Calculated properties

LDA gives trigonal Al4Ga4Se7Te (P3m1, #156) a calculated direct band gap of 0.848 eV. HSE06 predicts that rhombohedral Hg2S5Se2Zn5 (R3m, #160) (+1.6% isotropic strain within the (0001) plane) has a calculated direct band gap of 1.714 eV, a total energy per atom referenced to zero strain of 4.011 meV per atom and a half-trace of the in-plane stress tensor (compression negative) of 1.882 GPa. PBEsol predicts that orthorhombic Sb2Se3 (Fdd2, #43) has a calculated direct band gap of 0.687 eV. Measurements on Sb2Se3 (orthorhombic, Pnma) find a smallest direct gap of 1.17 eV (298 K). HSE06 gives CsRb2Ir3S6 (Cm) (-2% biaxial strain in the (001) plane) a calculated direct band gap of 2.450 eV, a total energy per atom referenced to zero strain of 11.09 meV per atom and a half-trace of the in-plane stress tensor (compression negative) of -4.202 GPa. RS-DDH gives rhombohedral As2Ga2In5P5 (R3m, #160) (+1.5% biaxial strain in (0001), no Poisson relaxation) a calculated direct band gap of 0.586 eV. HISS+SOC predicts that orthorhombic Mo2ReS8V (Imm2, #44) has a calculated direct band gap of 1.373 eV. HSE06 predicts that rhombohedral Pb2S5SeZn4 (R3m, #160) has a calculated direct band gap of 1.544 eV. B3PW91 gives monoclinic C14H8Se2 (P2_1/c, #14) (+1% isotropic strain within the (100) plane) a calculated direct band gap of 3.602 eV. PBE0+SOC gives beta-TaNO (P21/c) (+1.6% biaxial strain in the (010) plane) a calculated direct band gap of 4.025 eV. Measurements on unstrained TaNO (P21/c) find a smallest direct gap of 2.67 eV (powder, optical). HSE06 gives trigonal LaLuO3 (P3m1, #156) a calculated direct band gap of 6.061 eV. Measurements on LaLuO3 (perovskite, Pnma) find an optical gap of 5.6 eV. SCAN gives ScSbO4 (Cmmm) a calculated direct band gap of 2.317 eV. evGW0@PBEsol gives In2C3N6 (C2/m) (+3% uniaxial strain along [100]) a calculated direct band gap of 3.170 eV.